Computed values

Task: estimate the vdW-DF-cx result for α-CuGaO2 (at 2.5 GPa).
Answer: cell volume per atom 11.0 Å³/atom
As measured, CuGaO2 (R-3m) at ambient pressure has a volume of 11.32 Å³/atom (diffraction).

Q: What does GW (G₀W₀@PBE) give for GaBNP (space group P3m1, No. 156)?
A: The calculated band-gap energy is 1.52 eV.

Task: estimate the DFT (r2SCAN) result for osmium gallium phosphide (Os2GaP) (space group P2_1, No. 4) (no spin).
Answer: density ρ 14.11 g/cm^3 and atomization energy per atom 5.75 eV/atom

Task: estimate the r2SCAN+rVV10 result for Th2MgC2Cl2 (space group R-3m).
Answer: compression modulus 47 GPa